Calculations on ScLi2Rb3F9 (No. 164) with r2SCAN yield a magnetisation of 0.055 T and a spin polarisation at Fermi level of -100 %. Calculations on Ni6FeMn (No. 123) with r2SCAN yield a magnetisation of 1.44 T and a spin polarisation at Fermi level of -31 %. Calculations on Pt2O3F2 (No. 2) with r2SCAN yield a magnetisation of 0.014 T and a spin polarisation at Fermi level of -24 %. With r2SCAN, we obtain for GaPd2Ba5 (No. 140) a magnetisation of 0.019 T and a spin polarisation at Fermi level of 5 %. With r2SCAN+U, we obtain for NpKGeBr6 (No. 163) a magnetisation of 0.14 T. With r2SCAN, we obtain for SrIn2NpF8 (Pmmm) a magnetisation of 0.16 T. With r2SCAN+rVV10, we obtain for MnTl3Se4 (No. 217) a magnetisation of 0.10 T and a spin polarisation at Fermi level of 100 %. With r2SCAN+U, we obtain for FeMnO4 (No. 13) a magnetisation of 1.43 T and a spin polarisation at Fermi level of 100 %. With r2SCAN, we obtain for Co6TiSi6 (No. 191) a magnetisation of 0.071 T and a spin polarisation at Fermi level of 1 %. With r2SCAN, we obtain for GaFe4Cr (No. 74) a magnetisation of 1.18 T and a spin polarisation at Fermi level of -40 %. Calculations on Ni3Pd (I4/mmm) with r2SCAN yield a magnetisation of 0.67 T and a spin polarisation at Fermi level of -78 %. Measurements on Ni0.75Pd0.25 (alloy, Fm-3m) find a saturation moment per atom of 0.59 μB. With r2SCAN, we obtain for Cr5ZnS8 (No. 119) a magnetisation of 0.74 T. With r2SCAN+U, we obtain for NiZr4(PO4)6 (Pc) a magnetisation of 0.047 T. Calculations on Cs2LiCeBr6 (Fm-3m) with r2SCAN+U yield a magnetisation of 0.033 T. Calculations on Mn2NaAsO6 (No. 146) with r2SCAN+U yield a magnetisation of 0.88 T. With r2SCAN, we obtain for Ni6Zn2B (Fm-3m) a magnetisation of 0.059 T and a spin polarisation at Fermi level of -62 %. Calculations on CoTlSbCl6 (No. 149) with r2SCAN+U+rVV10 yield a magnetisation of 0.13 T. With r2SCAN, we obtain for Zr2CrIr2CuAl2 (P-4m2) a magnetisation of 0.28 T and a spin polarisation at Fermi level of 99 %. Calculations on cubic VPbO3 (No. 221) with r2SCAN+U yield a magnetisation of 0.20 T and a spin polarisation at Fermi level of 100 %. With r2SCAN+U, we obtain for V3Rb2CsF12 (No. 2) a magnetisation of 0.23 T. With r2SCAN+rVV10, we obtain for La4CICl4 (No. 12) a magnetisation of 0.023 T and a spin polarisation at Fermi level of -32 %. With r2SCAN, we obtain for Zn2CuF6 (No. 14) a magnetisation of 0.11 T. Calculations on Pd4Fe (No. 87) with r2SCAN yield a magnetisation of 0.74 T and a spin polarisation at Fermi level of -75 %. With r2SCAN, we obtain for RhPdSr2O6 (No. 12) a magnetisation of 0.26 T and a spin polarisation at Fermi level of -100 %.